{"formula": "Zn2SeTe", "sg": "P3m1, no. 156", "xc": "r2SCAN+rVV10+SOC", "electron effective mass m* [m₀]": 0.12}
{"formula": "Ba2PdIrO6", "sg": "C2/m, no. 12", "xc": "r²SCAN", "nearest-neighbour bond length d(Ir–O) [Å]": 2.01, "nearest-neighbour bond length d(Pd–O) [Å]": 2.03, "nearest-neighbour bond length d(Ba–O) [Å]": 2.77}
{"formula": "HfOs2", "sg": "P63/mmc", "xc": "r²SCAN", "enthalpy of formation [eV/atom]": -0.43}
{"formula": "KMnPuSe3", "sg": "Cmcm", "xc": "r2SCAN+rVV10", "electron effective mass m* [m₀]": 9.70}
{"formula": "FeRh2Pt", "sg": "P4/mmm, no. 123", "xc": "r²SCAN", "absolute local spin moment on Fe including SOC [Bohr magnetons]": 3.43, "absolute local spin moment on Rh including SOC [Bohr magnetons]": 0.41, "absolute local spin moment on Pt including SOC [Bohr magnetons]": 0.19, "net spin moment μS from a spin-orbit calculation [μB per formula unit]": 4.26}
{"formula": "TiNi2Cu", "sg": "P4/mmm, no. 123", "xc": "HSE06", "remark": "doubtful: it includes the strain energy of another functional's geometry", "enthalpy of formation [eV/atom]": -0.26}
{"formula": "BiRhBr6", "sg": "C2", "xc": "r2SCAN+rVV10", "effective hole mass along a direction tilted 18° from the normal to the b–c plane [m₀]": 1.7, "hole effective mass mh* at 18° from [001] [m₀]": 2.9, "b-axis hole mass mh,b [m₀]": 3.4}
{"formula": "Sr2GaAsSe5", "sg": "Cmc21, no. 36", "xc": "r2SCAN+rVV10", "magnitude of the As quadrupole coupling constant [MHz]": 66.9, "highest nuclear quadrupole resonance frequency of arsenic [MHz]": 33.6}
{"formula": "NbS", "sg": "Cm", "xc": "HSE12s", "average volume per atom [Å^3/atom]": 16.2, "observed": "NbS (P-6m2): volume = 15.55 Å³/atom (diffraction)"}
{"formula": "Ta4NbV3Fe4", "sg": "P2/m", "xc": "r²SCAN", "bulk elastic modulus [GPa]": 237}
{"formula": "K4Nb8SiO18(PO4)4", "sg": "P-4m2, no. 115", "case": "F at the O position, site 2g at 0 0.5 0.75, in the growth that favours it most", "xc": "r2SCAN with HSE06 band edges", "remark": "further charges may be stable; By its imaginary polar vibration the perfect crystal would distort at 0 K, and these numbers are for the undistorted form", "defect formation energy of the +1 charge state for EF at the valence band edge [eV]": -3.23}
{"formula": "Li2ZnSnSe4", "sg": "Pc", "case": "Cr on Sn's site, in the growth that favours it most", "xc": "r2SCAN with HSE06 band edges", "defect formation energy of the +2 charge state for EF at the valence band edge [eV]": 1.16, "defect formation energy of the +1 charge state for EF at the valence band edge [eV]": 0.98, "defect formation energy of the 0 charge state for EF at the valence band edge [eV]": 1.26, "defect formation energy of the -1 charge state for EF at the valence band edge [eV]": 2.95, "defect formation energy of the -2 charge state for EF at the valence band edge [eV]": 5.60}